First-principles data

Within PBEsol, Ba2SrAl2As4 (space group C2/m, No. 12) is found to have a wavenumber of the lowest-lying optical phonon at the Brillouin zone centre (negative if imaginary) of 55.56 1/cm, a linear CTE α_avg (300 K) of 14.28 10⁻⁶/K, a thermodynamic Grüneisen parameter γ_th at 300 K of 1.224, a constant-pressure heat capacity at 300 K of 216.00 J/(mol K) and a S_298.15 of 338.58 J/(mol K).
Within PBEsol, AgCo2Al3 (space group P4/mmm, No. 123) is found to have a wavenumber of the lowest-lying optical phonon at the Brillouin zone centre (negative if imaginary) of 76.89 1/cm, a linear CTE α_avg (300 K) of 11.55 10⁻⁶/K, a thermodynamic Grüneisen parameter γ_th at 300 K of 1.755, a constant-pressure heat capacity at 300 K of 137.58 J/(mol K) and a S_298.15 of 157.98 J/(mol K).
Zr2RuRh (space group Fm-3m, No. 225) was studied in r²SCAN, where its wavenumber of the lowest-lying optical phonon at the Brillouin zone centre (negative if imaginary) equals 139.0 1/cm, its linear CTE α_avg (300 K) equals 8.428 10⁻⁶/K, its thermodynamic Grüneisen parameter γ_th at 300 K equals 2.007, its constant-pressure heat capacity at 300 K equals 99.12 J/(mol K) and its S_298.15 equals 146.12 J/(mol K).
AuAg (space group R-3m, No. 166) was studied in PET-OMAD-S (machine-learned potential), where its wavenumber of the lowest-lying optical phonon at the Brillouin zone centre (negative if imaginary) equals 74.52 1/cm, its linear CTE α_avg (300 K) equals 15.45 10⁻⁶/K, its linear thermal expansion coefficient perpendicular to the c axis at 300 K equals 15.34 10⁻⁶/K, its linear thermal expansion coefficient parallel to the c axis at 300 K equals 15.67 10⁻⁶/K, its thermodynamic Grüneisen parameter γ_th at 300 K equals 2.645 and its constant-pressure heat capacity at 300 K equals 50.54 J/(mol K). Measurements on Au0.5Ag0.5 (alloy, Fm-3m) find a linear thermal expansion coefficient of 16.4 10⁻⁶/K (273 to 373 K, weighing in water at several temperatures).
Ta2NbRu (space group Fm-3m) was studied in PBEsol, where its wavenumber of the lowest-lying optical phonon at the Brillouin zone centre (negative if imaginary) equals 159.0 1/cm, its linear CTE α_avg (300 K) equals 5.991 10⁻⁶/K, its thermodynamic Grüneisen parameter γ_th at 300 K equals 1.760, its constant-pressure heat capacity at 300 K equals 96.80 J/(mol K) and its S_298.15 equals 131.08 J/(mol K).
TaPt2 (space group I4/mmm, No. 139) was studied in r²SCAN, where its wavenumber of the lowest-lying optical phonon at the Brillouin zone centre (negative if imaginary) equals 108.2 1/cm, its linear CTE α_avg (300 K) equals 8.836 10⁻⁶/K, its linear thermal expansion coefficient perpendicular to the c axis at 300 K equals 9.756 10⁻⁶/K, its linear thermal expansion coefficient parallel to the c axis at 300 K equals 6.996 10⁻⁶/K, its thermodynamic Grüneisen parameter γ_th at 300 K equals 2.850 and its constant-pressure heat capacity at 300 K equals 75.27 J/(mol K).
InGa2As3 (space group Imm2, No. 44) was studied in PBEsol, where its wavenumber of the lowest-lying optical phonon at the Brillouin zone centre (negative if imaginary) equals 58.07 1/cm, its linear CTE α_avg (300 K) equals 5.967 10⁻⁶/K, its thermodynamic Grüneisen parameter γ_th at 300 K equals 0.719, its constant-pressure heat capacity at 300 K equals 141.30 J/(mol K) and its S_298.15 equals 211.38 J/(mol K).
AgGa3As2Te2 (space group P-4m2, No. 115) was studied in PET-OMAD-S (machine-learned potential), where its wavenumber of the lowest-lying optical phonon at the Brillouin zone centre (negative if imaginary) equals 33.37 1/cm, its linear CTE α_avg (300 K) equals 7.314 10⁻⁶/K, its thermodynamic Grüneisen parameter γ_th at 300 K equals 0.782, its constant-pressure heat capacity at 300 K equals 191.28 J/(mol K) and its S_298.15 equals 315.52 J/(mol K).
NbRhSb (space group F-43m, No. 216) was studied in PET-OMAD-S (machine-learned potential), where its wavenumber of the lowest-lying optical phonon at the Brillouin zone centre (negative if imaginary) equals 173.3 1/cm, its linear CTE α_avg (300 K) equals 17.85 10⁻⁶/K, its thermodynamic Grüneisen parameter γ_th at 300 K equals 3.526, its constant-pressure heat capacity at 300 K equals 75.48 J/(mol K) and its S_298.15 equals 109.62 J/(mol K).
Within PBEsol, GaAl2Sb3 (space group P3m1, No. 156) is found to have a wavenumber of the lowest-lying optical phonon at the Brillouin zone centre (negative if imaginary) of 42.68 1/cm, a linear CTE α_avg (300 K) of 4.504 10⁻⁶/K, a linear thermal expansion coefficient perpendicular to the c axis at 300 K of 4.347 10⁻⁶/K, a linear thermal expansion coefficient parallel to the c axis at 300 K of 4.817 10⁻⁶/K, a thermodynamic Grüneisen parameter γ_th at 300 K of 0.543 and a constant-pressure heat capacity at 300 K of 138.96 J/(mol K).
ScAlO3 (space group P2_1/m, No. 11) was studied in PBEsol, where its wavenumber of the lowest-lying optical phonon at the Brillouin zone centre (negative if imaginary) equals 120.8 1/cm, its average ε_∞ equals 3.569, its linear CTE α_avg (300 K) equals 4.782 10⁻⁶/K, its thermodynamic Grüneisen parameter γ_th at 300 K equals 0.901, its constant-pressure heat capacity at 300 K equals 88.05 J/(mol K) and its S_298.15 equals 71.75 J/(mol K). Experimentally, ScAlO3 (Pnma) has a linear thermal expansion coefficient of 9 10⁻⁶/K (283 to 1373 K, high-temperature X-ray powder diffraction).
Within PBEsol, NiAl3 (space group Pmmm, No. 47) is found to have a wavenumber of the lowest-lying optical phonon at the Brillouin zone centre (negative if imaginary) of 133.8 1/cm, a linear CTE α_avg (300 K) of 19.85 10⁻⁶/K, a thermodynamic Grüneisen parameter γ_th at 300 K of 2.525, a constant-pressure heat capacity at 300 K of 95.00 J/(mol K) and a S_298.15 of 111.84 J/(mol K). Measurements on NiAl3 (orthorhombic, Pnma) find a standard entropy of 110.7 J/(mol K) (298 K).
Within PET-OMAD-S (machine-learned potential), ordered Sn0.2Si0.8C (space group I-4, No. 82) is found to have a wavenumber of the lowest-lying optical phonon at the Brillouin zone centre (negative if imaginary) of 214.6 1/cm, a linear CTE α_avg (300 K) of 2.816 10⁻⁶/K, a thermodynamic Grüneisen parameter γ_th at 300 K of 0.759, a constant-pressure heat capacity at 300 K of 29.70 J/(mol K) and a S_298.15 of 21.92 J/(mol K).
Within PET-OMAD-S (machine-learned potential), Ca2V2O7 (space group C2/m) is found to have a wavenumber of the lowest-lying optical phonon at the Brillouin zone centre (negative if imaginary) of 112.1 1/cm, a linear CTE α_avg (300 K) of 4.509 10⁻⁶/K, a thermodynamic Grüneisen parameter γ_th at 300 K of 0.462, a constant-pressure heat capacity at 300 K of 207.6 J/(mol K) and a S_298.15 of 229.6 J/(mol K). Experimentally, Ca2V2O7 (P-1) has a heat capacity of 50.08 cal/(mol K) (298 K) and a standard entropy of 220.5 J/(mol K) (298 K).
L12 TiZn3 was studied in PET-OMAD-S (machine-learned potential), where its wavenumber of the lowest-lying optical phonon at the Brillouin zone centre (negative if imaginary) equals 137.7 1/cm, its linear CTE α_avg (300 K) equals 18.53 10⁻⁶/K, its thermodynamic Grüneisen parameter γ_th at 300 K equals 1.871, its constant-pressure heat capacity at 300 K equals 97.68 J/(mol K) and its S_298.15 equals 136.04 J/(mol K).
TiFeCoAl (space group F-43m) was studied in PBEsol, where its wavenumber of the lowest-lying optical phonon at the Brillouin zone centre (negative if imaginary) equals 276.7 1/cm, its linear CTE α_avg (300 K) equals 7.510 10⁻⁶/K, its thermodynamic Grüneisen parameter γ_th at 300 K equals 1.536, its constant-pressure heat capacity at 300 K equals 87.24 J/(mol K) and its S_298.15 equals 84.60 J/(mol K).
Within PBEsol, MgS2 (space group Pa-3, No. 205) is found to have a wavenumber of the lowest-lying optical phonon at the Brillouin zone centre (negative if imaginary) of 112.5 1/cm, a linear CTE α_avg (300 K) of 11.06 10⁻⁶/K, a thermodynamic Grüneisen parameter γ_th at 300 K of 1.115, a constant-pressure heat capacity at 300 K of 66.39 J/(mol K) and a S_298.15 of 74.37 J/(mol K).
Within PBEsol, Mg2FeH6 (space group Fm-3m, No. 225) is found to have a wavenumber of the lowest-lying optical phonon at the Brillouin zone centre (negative if imaginary) of 222.0 1/cm, a linear CTE α_avg (300 K) of 17.72 10⁻⁶/K, a thermodynamic Grüneisen parameter γ_th at 300 K of 1.645, a constant-pressure heat capacity at 300 K of 107.55 J/(mol K) and a S_298.15 of 89.127 J/(mol K). Experimentally, it has a linear thermal expansion coefficient of 19.5 10⁻⁶/K (powder, 295 K, high-temperature X-ray diffraction).
Within PET-OMAD-S (machine-learned potential), HfNi2P2 (space group P-3m1) is found to have a wavenumber of the lowest-lying optical phonon at the Brillouin zone centre (negative if imaginary) of 142.8 1/cm, a linear CTE α_avg (300 K) of 7.924 10⁻⁶/K, a thermodynamic Grüneisen parameter γ_th at 300 K of 1.572, a constant-pressure heat capacity at 300 K of 110.50 J/(mol K) and a S_298.15 of 134.20 J/(mol K).
Within PBEsol, MgSnO3 (space group R32) is found to have a wavenumber of the lowest-lying optical phonon at the Brillouin zone centre (negative if imaginary) of 194.1 1/cm, a linear CTE α_avg (300 K) of 7.311 10⁻⁶/K, a thermodynamic Grüneisen parameter γ_th at 300 K of 1.252, a constant-pressure heat capacity at 300 K of 95.30 J/(mol K) and a S_298.15 of 83.35 J/(mol K).
Within PET-OMAD-S (machine-learned potential), ZrNi2Si2 (space group I4/mmm) (at 7.5 GPa) is found to have a wavenumber of the lowest-lying optical phonon at the Brillouin zone centre (negative if imaginary) of 185.7 1/cm, a linear CTE α_avg (300 K) of 10.77 10⁻⁶/K, a thermodynamic Grüneisen parameter γ_th at 300 K of 2.330, a constant-pressure heat capacity at 300 K of 109.40 J/(mol K) and a S_298.15 of 119.30 J/(mol K).
Within PBEsol, FeCoAl2 (space group Fm-3m, No. 225) (15 GPa) is found to have a wavenumber of the lowest-lying optical phonon at the Brillouin zone centre (negative if imaginary) of 275.5 1/cm, a linear CTE α_avg (300 K) of 6.425 10⁻⁶/K, a thermodynamic Grüneisen parameter γ_th at 300 K of 1.497, a constant-pressure heat capacity at 300 K of 85.08 J/(mol K) and a S_298.15 of 76.68 J/(mol K).
GaAlPN (space group P-4m2, No. 115) was studied in r²SCAN, where its wavenumber of the lowest-lying optical phonon at the Brillouin zone centre (negative if imaginary) equals 116.8 1/cm, its linear CTE α_avg (300 K) equals 4.806 10⁻⁶/K, its thermodynamic Grüneisen parameter γ_th at 300 K equals 0.859, its constant-pressure heat capacity at 300 K equals 78.16 J/(mol K) and its S_298.15 equals 74.76 J/(mol K).
ZrPdSi (space group F-43m, No. 216) was studied in PBEsol, where its wavenumber of the lowest-lying optical phonon at the Brillouin zone centre (negative if imaginary) equals 228.3 1/cm, its linear CTE α_avg (300 K) equals 6.951 10⁻⁶/K, its thermodynamic Grüneisen parameter γ_th at 300 K equals 1.543, its constant-pressure heat capacity at 300 K equals 69.06 J/(mol K) and its S_298.15 equals 84.57 J/(mol K).